Computed values

Co1 Ga1 Y1 (space group Pnma, No. 62)
functional: DFT-r2SCAN
volume per atom: 18.2 Å3/atom

Ca1 La2 O4 (space group Fd-3m, No. 227)
functional: DFT-r2SCAN
volume per atom: 18.6 Å3/atom

Pt5Ti2Al7 (space group Cmmm)
functional: EAM (force field)
remark: doubtful: it relaxed to a cell whose proportions differ from the given one's by over 8%
volume per atom: 15.6 Å3/atom

Ni5 Pr1 (space group P6/mmm, No. 191)
functional: vdW-DF2
volume per atom: 15.5 Å3/atom
experimental value: volume = 14.17 Å³/atom (diffraction)